Measured properties

Researchers measured Sr2GaSbO6 (B-site ordered tetragonal double perovskite, I4/m, 20 atoms per cell, 300 K, laboratory powder XRD) and found that its unit-cell volume is 242.5 Å³.
When Rb2PdBr6 (Fm-3m, Z = 4) is measured, the unit-cell volume is 1118 Å³.
Researchers measured SbTi3 (A15, Pm-3n, Z = 2) and found that its unit-cell volume is 142 Å³.
Researchers measured Cs2NaAl3F12 (rhombohedral, R-3m, hexagonal axes, Z = 3, powder X-ray diffraction) and found that its unit-cell volume is 780 Å³.